Simulation summary

- Ba2CuPdO4 (Pmma): r2SCAN meta-GGA volume 17.0 Å³ per atom
- WC-type NbN (P-6m2): RPBE+SOC volume 11.1 Å³ per atom; vs experimental value: volume 10.44 Å³/atom (diffraction)
- cubic IrFeGe (No. 216): DFT (PBE) volume 16.4 Å³ per atom
- periclase (MgO): DFT (PBE) volume 9.6 Å³ per atom; vs experimental value: volume 9.34 Å³/atom (diffraction)